DFT results

According to r2SCAN, Ag2ZnAl (space group P2/m, monoclinic) has a quadrupole coupling size (Al) of 3.74 MHz and a highest NQR line (Al) of 1.09 MHz.

According to r²SCAN+rVV10, P42/n Zr3Si(100) on Pm-3m CuAu3(100) has a work of separation of 3.86 J/m², a shortest distance across of 2.44 Å and a contact potential of -1.56 eV.

At the r²SCAN+rVV10 level, Fr3Ca2Cl7 (space group I4/mmm, tetragonal) shows a distance to the next valence band of 0.00 eV.

At the r²SCAN with HSE06 band edges level, a Ru-for-Y substitution in YAG (Y3Al5O12) (space group Ia-3d, cubic) (at the chemical potential limit most favorable to the defect) shows a formation energy with Fermi level at valence band top (charge +1) of -0.20 eV, a formation energy with Fermi level at valence band top (charge 0) of 2.33 eV, a formation energy with Fermi level at valence band top (charge -1) of 6.28 eV and a formation energy with Fermi level at valence band top (charge -2) of 11.54 eV.

At the r2SCAN level, Ag2ZnIn2S5(010) (space group Cm, monoclinic) shows a surface energy of 0.5 J/m2.

At the r²SCAN+rVV10 shifted to the HSE06 gap level, SrCaS2 (space group R-3m) shows an onset of direct absorption at 1 per μm of 4.09 eV, a calculated onset above band gap of 0.71 eV, an onset of direct absorption at 10 per μm of 4.20 eV, a direct absorption at 589 nm of 0.00 per μm and an efficiency of an ideal solar cell 0.5 μm thick by direct absorption of 0.0 %.

At the r²SCAN+rVV10 level, Rb2Mn2C12O12·2H2O (space group P2_1/c, monoclinic) shows a field gradient Vzz (Rb) of 2.07 ×10²¹ V/m², a field gradient's asymmetry (Rb) of 0.79, a quadrupole coupling size (Rb) of 6.69 MHz, a highest NQR line (Rb) of 3.68 MHz, a field gradient Vzz (Mn) of 3.60 ×10²¹ V/m² and a field gradient's asymmetry (Mn) of 0.60.

According to r2SCAN, AgCu8 (space group I4/mmm, tetragonal) (under biaxial strain of +1.6% in the (001) plane) has a mean in-plane stress, positive in tension of 1.589 GPa.

At the r2SCAN level, Sc2Ni9Al (space group P4/mmm, tetragonal) shows a field gradient Vzz (Sc) of 0.22 ×10²¹ V/m², a field gradient's asymmetry (Sc) of 0.00, a quadrupole coupling size (Sc) of 1.15 MHz, a highest NQR line (Sc) of 0.247 MHz, a field gradient Vzz (Al) of -0.31 ×10²¹ V/m² and a field gradient's asymmetry (Al) of 0.00.

At the HSE06 level, Mg6Sn2Ge (space group Immm, orthorhombic) shows a calculated band gap of 0.4 eV.

At the r²SCAN+U level, CoMnO4 (space group P-1, triclinic) shows a distance to the next valence band of its spin of 0.17 eV.

According to PET-OMAD-S+D3(BJ) (machine-learned potential), ScAl5N6 (space group P31m, trigonal) has a lowest optical phonon at the zone centre (negative if imaginary) of 218.5 cm⁻¹, a mean lattice thermal conductivity at 300 K of 80.52 W/(m K), a lattice thermal conductivity across the c axis at 300 K of 76.20 W/(m K), a lattice thermal conductivity along the c axis at 300 K of 89.17 W/(m K) and a mean lattice thermal conductivity at 300 K with a single isotope of each element of 80.58 W/(m K).

At the DD-RSH-CAM with spin-orbit coupling level, Sb2Se2S (space group Pnma, orthorhombic) shows a calculated band gap of 1.3 eV. In the lab, Sb2Se2S (alloy, Pnma) shows a band gap of 1.25 eV (nanostructure, optical absorption).

According to r2SCAN, MnFeSi (space group P3m1, trigonal) has a magnetisation of 0.36 T and a spin polarisation at Fermi level of 99 %.

At the r2SCAN level, YbBe13 (space group Fm-3c, cubic) shows an electrons per atom (filled shells, Yb 5d) of 1.8, a band centre from the Fermi level (filled shells, Yb 5d) of -3.12 eV, an electrons per atom (filled shells, Yb 4f) of 13.6 and a band centre from the Fermi level (filled shells, Yb 4f) of -0.30 eV.

At the HSE12 level, Ni6Ag2SnPb11 (space group Pm, monoclinic) shows a density of states within about 0.4 eV of the Fermi level of 0.361 states/eV per atom.